Compound  Symmetry  Case  Theory  Remark  Result  expt.
Mg2PtSn  Cmc21  -  DFT-r2SCAN  metallic, and in good metals electrons carry most of the heat  bulk-to-shear modulus ratio 2.71; speed of longitudinal sound waves 4.06 km/s; speed of sound (transverse waves) 2.02 km/s; average sound velocity 2.27 km/s; θD 249 K; κ_min 0.61 W/m-K  -
TiPd₇  Fm3̄m  biaxial ε∥ = +1.5%, (001) plane  DFT-HSE06  -  DOS near EF (about ±0.2 eV) 0.591 states/eV per atom; total energy per atom referenced to zero strain 3.843 meV per atom; average in-plane stress (tensile positive) 2.693 GPa  -
Sc₄TaN₅  I4/m  -  DFT-r2SCAN  -  formation energy per atom -2.04 eV/atom  -
Mg₂₇Te₁₆Se₇S₄  F4̄3m  -  a hybrid's calculation of manganese's light (HSE06 ΔSCF on r2SCAN+U's structure, scaled to measurement)  -  luminescence energy of divalent manganese 2.46 eV  -
NaLiPdF₅  C2/c  -  DFT-HSE06  -  size of the largest magnetic moment inside any palladium atomic sphere 0.60 μ_B  -
spinel mercury chromite  -  Zn replacing Hg (ZnHg), 1 of 4 replaced  DFT-PBEsol  -  substitutional energy -2.38 eV  -
silver indium telluride  P4̄m2  -  DFT-r2SCAN  without LO-TO splitting  ω_max(Γ) 173 cm-1  AgInTe2 (I-42d): highest zone-centre phonon 168 cm⁻¹ (far-infrared reflectivity)
K2NiF4-type Sr₂HfO₄  -  -  DFT-r2SCAN  -  volume per atom 15.2 A^3/atom  -
GaTiTaO₆  P4₂nm  -  DFT-r2SCAN  -  average electronic dielectric constant 5.48  -
Ni₄GeSi₃  P2₁/m  neutral Ni vacancy (VNi), 2e (0.01, 0.25, 0.59), Ni-rich environment  DFT-r2SCAN  -  unrelaxed formation energy E_f 2.02 eV; total moment difference (final − initial) 0.0 μ_B  -
Sr₂AlGeP  P2₁/m  (010) surface plane, 16.9 Å slab  DFT (LDA)  -  theoretical minimum direct band gap 0.339 eV  -
ScAuHg  P4/mmm  in the ScAuAg lattice  DFT-PBEsol  -  compression modulus 153 GPa  -
C₁₈H₂₂I₂N₂O₇  C2  -  r2SCAN+rVV10  -  magnitude of the I quadrupole coupling constant 1835 MHz; I NQR frequency ν_NQR (highest line) 550 MHz  -
GdBiBr₆  C2  -  r2SCAN+rVV10 shifted to the HSE06 gap  -  energy at which direct absorption first reaches 1 per micrometre 4.56 eV; theoretical absorption onset relative to the band gap 0.19 eV; energy at which direct absorption first reaches 10 per micrometre 5.23 eV; 589 nm absorption coefficient due to k-conserving transitions 0.00 per μm; ideal PCE at 0.5 μm absorber thickness (direct transitions only) 0.0 %  -
Cu₂CdSiTeSe₃  Cm  -  DFT-HSE06  -  theoretical Eg^dir 1.38 eV; theoretical band gap with SOC 1.26 eV  -
C₁₀H₅F₃N₄S  P1̄  -  r2SCAN+rVV10  -  hole eff. mass (21° from [011]) 2.1 m_e; hole eff. mass (9° from [11̄1]) 5.2 m_e; hole eff. mass (21° from [101̄]) 9.2 m_e  -
orthorhombic cesium lead bromide  Pnma  biaxial ε∥ = -0.5%, (010) plane  DFT-r2SCAN  -  theoretical bandgap energy 3.25 eV  -
zirconium triselenide  P2₁/m  (001) surface plane, top layer 2 Se, then Zr  r2SCAN+rVV10  -  surface formation energy 0.17 J m-2  -
LiMnFeF₆  P321  -  r2SCAN+U  -  rms displacement of F along c at 298 K 0.116 Å; F RMS displacement ⊥ c at 298 K 0.110 Å  -
CaGa₄O₇  Pmn2₁  -  DFT-r2SCAN  -  dNN(Ga–O) 1.81 Å; dNN(Ca–O) 2.16 Å  -
BaPdSnSb  Cmcm  -  r2SCAN+rVV10  -  spectral reflectance R(λ) at 450 nm 45 %; spectral reflectance R(λ) at 550 nm 52 %; spectral reflectance R(λ) at 633 nm 55 %; spectral reflectance R(λ) at 650 nm 54 %  -
In₃AlAs₄  P4̄3m  In 3d, reference: indium, in space group 139  DFT-r2SCAN  -  electron binding energy with the valence band edge Ev taken as zero 443.82 eV; core-level shift (CLS) -0.08 eV; core-level shift in the initial-state approximation -0.62 eV; final-state contribution to the core-level shift 0.54 eV  -
FeAlF₆  R3̄  -  r2SCAN+U  -  volume per atom 11.6 A^3/atom  -
α-lanthanum disulfide  -  mobile electrons  HSE06+SOC  -  maximum power factor per unit relaxation time (PF/τ) at room temperature 2.7 ×10¹⁰ W/(m K² s); maximum power factor per unit relaxation time (PF/τ) at 600 K 7.5 ×10¹⁰ W/(m K² s); maximum power factor per unit relaxation time (PF/τ) at 900 K 14 ×10¹⁰ W/(m K² s)  -
Sn₂Si₃Ge₅  R3m  applied [0001]–[11̄00] shear of +2.25%  DFT-r2SCAN  -  nearest-neighbor distance averaged over all atoms 2.442 Å; shortest bond length from Ge to its first coordination sphere 2.386 Å; longest Ge–neighbour distance in the first coordination sphere 2.650 Å  -
Fd-3m ZrW2(100) on Pnma PrScO3(100)  -  -  r2SCAN+rVV10 with HSE06 band edges  this method failed a lab check: a barrier's change between two metals on one substrate; 4f levels left out  n-SBH 1.83 eV; p-SBH 4.24 eV  -
BaLaAuTe₃  P2₁/m  -  r2SCAN+rVV10  -  occupation n_5p per Ba atom 6.0; mean energy of the filled barium 5p states measured from the valence band edge -13.55 eV; occupation n_5d per La atom 1.9; occupation n_4f per La atom 0.2; mean energy of the filled lanthanum 4f states measured from the valence band edge -1.46 eV; occupation n_5d per Au atom 9.8  -
Sr₂AuGe  P2₁/m  -  DFT-r2SCAN  metallic, and in good metals electrons carry most of the heat  bulk-to-shear modulus ratio 1.90; speed of longitudinal sound waves 3.34 km/s; speed of sound (transverse waves) 1.86 km/s; average sound velocity 2.07 km/s; θD 199 K; κ_min 0.41 W/m-K  -
NiS₂O₇  P1̄  -  PBEsol+DMFT  -  largest long-lived d-shell local moment in the paramagnetic state 1.872 μ_B; maximum instantaneous local moment of a d shell 1.907 μ_B  -
Hf₂N₂S  Immm  -  DFT-HSE06  -  electronic part of the relative permittivity (εel) 6.58; real part of the refractive index 2.56; birefringence magnitude 0.387; sub-bandgap reflectance 0.193; electronic contribution to the polarizability 12.9 Å³ per formula unit  -
ZnPdF₆  R3̄  S replacing F (SF), in the growth limit that most favours this defect  r2SCAN with HSE06 band edges  further charges may be stable  formation energy at the VBM for charge state +2 3.13 eV; formation energy at the VBM for charge state +1 4.46 eV; formation energy at the VBM for charge state 0 6.30 eV; formation energy at the VBM for charge state -1 10.18 eV  -
Ca₂Zn₆Ge₃  P6̄2m  -  DFT-r2SCAN  -  room-temperature resistivity 57.0 μΩ·cm  -